[sX-LDA] trigonal Al₅InAs₃Sb₃ (P3m1), -1.5% biaxial strain in the (11-20) plane, other dimensions held: calculated bandgap energy = 0.71 eV
[DFT-HSE06] CdZn3O4 (R3m), at 3 GPa: calculated bandgap energy = 1.69 eV; vs experiment: CdZn3O4 (alloy, P63mc): band gap = 2.46 eV (film, near-band-edge luminescence)
[HSE12] rhombohedral GaTlSeTe (R3m): calculated bandgap energy = 0.26 eV
[GAM] monoclinic NiCo₂Au₃O₆ (C2/m) (remark: not the ground state): calculated bandgap energy = 0.00 eV
[DFT-HSE06] trigonal TlNaS (P3m1): calculated bandgap energy = 2.19 eV
[DFT-HSE06] cubic perovskite TcSrO₃: calculated bandgap energy = 2.87 eV
[PBEsol+D3(BJ)] monoclinic Mg₂Ca₂SiGe (Cm): calculated bandgap energy = 0.00 eV
[DFT-HSE06] Tm3O4Cl (Cmcm) (remark: 4f levels left out): calculated bandgap energy = 5.74 eV
[DFT-HSE06] tetragonal Fr₂SeI₄ (I4/mmm): calculated bandgap energy = 2.41 eV
[DFT-HSE06] CeTe (Fm-3m): calculated bandgap energy = 0.00 eV
[DFT-HSE06] orthorhombic diniobium pentoxide (Pmma): calculated bandgap energy = 2.70 eV; vs experiment: Nb2O5 (U3O8 type): band gap = 3.3 eV
[DFT-HSE06] cubic HgCeF₆ (Fm3̄m): calculated bandgap energy = 4.20 eV
[r2SCAN+SOC] Lu2PdAg (P4/mmm), on the lattice of Sc2PdAg: calculated bandgap energy = 0.00 eV
[DFT-r2SCAN] rhombohedral COSe (R3m): calculated bandgap energy = 4.32 eV
[DFT-HSE06] orthorhombic MgCa₃F₈ (Immm): calculated bandgap energy = 8.92 eV
[DFT-HSE06] rhombohedral In₄AgSbSe₈ (R3m): calculated bandgap energy = 0.00 eV